| compound | symmetry | case | theory | remark | result | experimental value |
|---|---|---|---|---|---|---|
| MgScGaO<sub>4</sub> | R3m | - | DFT-PBE | - | computed max. energy gap near E<sub>F</sub> 3.457 eV; computed ε(lowest unoccupied) − ε(highest occupied) 3.457 eV | - |
| TiO<sub>2</sub>-II | - | N at the O position, 1 in 16 | B3LYP | - | computed max. energy gap near E<sub>F</sub> 2.785 eV; computed ε(lowest unoccupied) − ε(highest occupied) 2.785 eV; net spin magnetic moment per cell 1 Bohr magnetons; highest spin magnetic moment among all atomic sites 0.628 Bohr magnetons | TiO2 (Pbcn): band gap = 3.18 eV (powder, nanostructure, valence-loss EELS and UV-VIS diffuse reflectance) |
| cubic spinel Ge<sub>3</sub>N<sub>4</sub> | - | Ga at the Ge position (4-fold site), 1 in 12 | DFT (r2SCAN) | - | computed max. energy gap near E<sub>F</sub> 2.691 eV; computed ε(lowest unoccupied) − ε(highest occupied) 0.000 eV | - |
| α-Si<sub>3</sub>N<sub>4</sub> | - | S at the N position (site 2 of 4), 1 in 16 | B3LYP | doubtful: the run may have ended in a false, metastable or unconverged electronic or spin state | computed max. energy gap near E<sub>F</sub> 3.931 eV; computed ε(lowest unoccupied) − ε(highest occupied) 0.000 eV; net spin magnetic moment per cell 0.500 Bohr magnetons; highest spin magnetic moment among all atomic sites 0.021 Bohr magnetons | undoped Si3N4 (P31c): optical gap = 5.6 eV (powder, diffuse reflectance edge) |
| Al<sub>4</sub>N<sub>3</sub>P | Pm | under +1.5% of biaxial strain in the (001) plane (on the ordered crystal's own axes) | HSE03 | - | computed max. energy gap near E<sub>F</sub> 1.219 eV; computed ε(lowest unoccupied) − ε(highest occupied) 1.219 eV | - |
| zinc-blende InAs | F-43m | neutral As vacancy, 32-atom cell | DFT (r2SCAN) | - | computed max. energy gap near E<sub>F</sub> 0.613 eV; computed ε(lowest unoccupied) − ε(highest occupied) 0.000 eV | undoped InAs (F-43m): band gap = 0.35 eV (300 K) |
| corundum-type In<sub>2</sub>O<sub>3</sub> | R-3c | - | PW91 | - | computed max. energy gap near E<sub>F</sub> 1.228 eV; computed ε(lowest unoccupied) − ε(highest occupied) 1.228 eV | band gap = 3.0 eV (corundum type, approximate) |
| Mg<sub>3</sub>ZnO<sub>4</sub> | R-3m | N at the O position (next to 3 Mg and 3 Zn), 1 in 16 | HSEsol | - | computed max. energy gap near E<sub>F</sub> 3.376 eV; computed ε(lowest unoccupied) − ε(highest occupied) 0.000 eV; net spin magnetic moment per cell 1 Bohr magnetons; highest spin magnetic moment among all atomic sites 0.473 Bohr magnetons | - |
| Hf<sub>3</sub>GeO<sub>8</sub> | P-43m | - | AM05 | - | computed max. energy gap near E<sub>F</sub> 4.229 eV; computed ε(lowest unoccupied) − ε(highest occupied) 4.229 eV | - |
| AlIn<sub>3</sub>P<sub>4</sub> | P-43m | - | DFT (LDA) | - | computed max. energy gap near E<sub>F</sub> 1.040 eV; computed ε(lowest unoccupied) − ε(highest occupied) 1.040 eV | AlIn3P4 (alloy, P63mc): band gap = 2.05 eV (nanostructure, 300 K, cathodoluminescence) |
| GeSi3 | P2/m | P substituting for Si (next to 4 Si), 1 in 24 | DFT-PBE | - | computed max. energy gap near E<sub>F</sub> 0.262 eV; computed ε(lowest unoccupied) − ε(highest occupied) 0.000 eV | - |
| Sc<sub>3</sub>Al<sub>2</sub>N<sub>5</sub> | R-3m | - | DFT-PBE | - | computed max. energy gap near E<sub>F</sub> 0.452 eV; computed ε(lowest unoccupied) − ε(highest occupied) 0.452 eV | - |